DFT results

Calculations on Ga4AlSb5 (R3m, rhombohedral) with HSE06+SOC yield an intrinsic Seebeck coefficient at 600 K with DOS scattering of -618 uV/K and an intrinsic Seebeck coefficient at 900 K with DOS scattering of -394 uV/K.
Calculations on Rb5KAt6 (C2/m, monoclinic) with r2SCAN+rVV10 yield a V_zz(K) of 0.021 ×10²¹ V/m², a (V_xx − V_yy)/V_zz at the K site of 0.97, a magnitude of C_Q(K) of 0.031 MHz and a maximum potassium nuclear quadrupole resonance (NQR) frequency of 0.018 MHz.
With DFT (r2SCAN), we obtain for Y3Zr (P-6m2, hexagonal) a modulus of rigidity of 32.0 GPa, a modulus of elasticity in tension of 79.1 GPa, a Poisson ratio of 0.24, a density of 4.86 g/cm^3, a modulus of hydrostatic compression of 49.7 GPa and a universal elastic anisotropy index of 0.05.
Calculations on BeCu2PbSe4 (I-42m, tetragonal) with PET-OMAD-S (machine-learned potential) yield a formation enthalpy of -0.31 eV per atom.
In the lab, FeSi (P213) shows a band gap of 0.06 eV (electrical transport). Calculations on FeSi (P21/c) with hybrid DFT (HSE06) yield a computed VBM–CBM gap of 0.00 eV.
With DFT (r2SCAN), we obtain for Mn3Co4Ge (I4/mmm, tetragonal) an imaginary permittivity ε″ at 633 nm of 11.
With HSE06+SOC, we obtain for electrons in Cu2SiSe3 (Cmc21) a Seebeck coefficient at 600 K and a carrier concentration of 1e+18 cm⁻³ of -576 uV/K, a Seebeck coefficient at 600 K and a carrier concentration of 1e+19 cm⁻³ of -383 uV/K, a Seebeck coefficient at 600 K and a carrier concentration of 1e+20 cm⁻³ of -212 uV/K and a Seebeck coefficient at 600 K and a carrier concentration of 1e+21 cm⁻³ of -77 uV/K.
With HSE06+SOC, we obtain for n-type conduction in YCu3S3 (P-31m, trigonal) a Seebeck coefficient at 900 K and a carrier concentration of 1e+18 cm⁻³ of -760 uV/K, a Seebeck coefficient at 900 K and a carrier concentration of 1e+19 cm⁻³ of -562 uV/K, a Seebeck coefficient at 900 K and a carrier concentration of 1e+20 cm⁻³ of -365 uV/K and a Seebeck coefficient at 900 K and a carrier concentration of 1e+21 cm⁻³ of -179 uV/K.
With DFT (r2SCAN), we obtain for the (11-20) surface of GaAlAsP (R3m, rhombohedral) (GaAlAsP-terminated, with GaAlAsP beneath, from the bulk band edges) a surface ionization energy of 5.51 eV.
Calculations on Y2MgCoO6 (R-3) with r2SCAN+U yield an average volume per atom of 10.7 Å3/atom.
With r2SCAN+U shifted to the HSE06 gap, we obtain for K2MoF6 (P-3m1, trigonal) a n(0) of 1.55, an ion-clamped dielectric constant of 2.41, an index of refraction at 589 nm of 1.57, a Δn (long-wavelength limit) of 0.025, a Δn at 589 nm of 0.033 and a lowest photon energy with direct absorption coefficient α_dir ≥ 1 μm⁻¹ of 5.37 eV.
With DFT (r2SCAN), we obtain for SrCdBiF (P4/nmm, tetragonal) (+2% uniaxial strain along [110]) a strain energy E_s of 1.207 meV/atom and a uniaxial normal stress (compression negative) of 0.778 GPa.